Simulation summary

Ni3Sn-type lanthanum trialuminide by DFT-r2SCAN → average on-site IFC (La) 114 N/m, average on-site IFC (Al) 91 N/m
HfCo$_{3}$Si$_{2}$ in No. 12 by DFT-r2SCAN → magnetic moment 0.0 μB per atom
Ca$_{2}$Bi$_{2}$O$_{7}$ in No. 152 by DFT-r2SCAN (remark: no self-trapped carrier was found) → self-trapping energy E$_{ST}$ for electrons 0.00 eV
interface of PbZrO$_{3}$ with Ca$_{0.5}$Ba$_{0.5}$HfO$_{3}$, (001) orientation, at the in-plane lattice constant of PbZrO$_{3}$ by a dielectric-dependent hybrid+SOC (remark: this method failed a lab check: barrier for electrons) → ΔE$_{c}$ (second layer relative to the first layer) 1.393 eV
FeCoAl$_{2}$ in No. 123 by WC → computed E$_{gap}$ 0.0 eV
iridium oxide in No. 205 by DFT-r2SCAN → E$_{form}$ -0.9 eV per atom [measured: IrO2 (P42/mnm): formation enthalpy = -243 kJ/mol (298 K, Barin thermochemical tables)]
Sc4MgPt5 in P4/mmm by DFT-r2SCAN → cell volume per atom 17 Å3/atom
PbLa2Se4 in I-42d by r2SCAN+rVV10 → mass per unit volume 7.04 g cm⁻³, decomposition energy ΔE$_{d}$ (compound minus competing phases) 9 meV per atom, atomization energy per atom 5.06 eV per atom
NaLiTlBr$_{3}$ in No. 11 by DFT-HSE06 → computed lowest direct bandgap 4.47 eV, computed energy gap including spin-orbit interaction 4.19 eV, computed SOC-corrected minimum direct gap 4.19 eV
Sc$_{0.65}$Y$_{0.35}$VO$_{4}$ in No. 88, configurationally random alloy by DFT-HSE06 → computed energy gap including spin-orbit interaction 4.14 eV, computed lowest direct bandgap 4.14 eV, computed band gap bowing parameter 0.30 eV
ordered Al$_{2}$Se$_{1.5}$S$_{1.5}$ in No. 8 by HSE06+D3(BJ) (remark: without LO-TO splitting) → top zone-centre optical mode 525 cm-1
Y$_{2}$Pt$_{3}$GaAl$_{4}$ in No. 115 by DFT-r2SCAN → bandwidth of hyperbolic dispersion 0.00 eV, mean interband ε″ (800–2500 nm) 35
PdPt$_{7}$Cu$_{4}$ in No. 164 by DFT-r2SCAN → nearest-neighbour Pt–Cu distance 2.63 Å, d$_{NN}$(Pd–Pd) 2.72 Å
Ag$_{3}$SbO$_{4}$ in No. 91, holes in the valence band by HSE06+SOC → thermopower at 600 K for a doping level of 1e+18 cm⁻³ 731 μV K⁻¹, thermopower at 600 K for a doping level of 1e+19 cm⁻³ 533 μV K⁻¹, thermopower at 600 K for a doping level of 1e+20 cm⁻³ 337 μV K⁻¹, thermopower at 600 K for a doping level of 1e+21 cm⁻³ 151 μV K⁻¹
TaTe$_{4}$I in No. 2 by r2SCAN+rVV10 → exfoliation energy (E$_{exf}$) 18.2 meV/Å^2, layer exfoliation energy (ΔE$_{exf}$) 87 meV per atom, monolayer ionization energy 5.34 eV
RbNaNpCl$_{6}$ in No. 163 by r2SCAN+rVV10 shifted to the HSE06 gap → zero-frequency electronic refractive index 1.63, high-frequency relative permittivity 2.64, 589 nm refractive index 1.65, Δn(λ → ∞) 0.007, double refraction for 589 nm light 0.008, Abbe number 37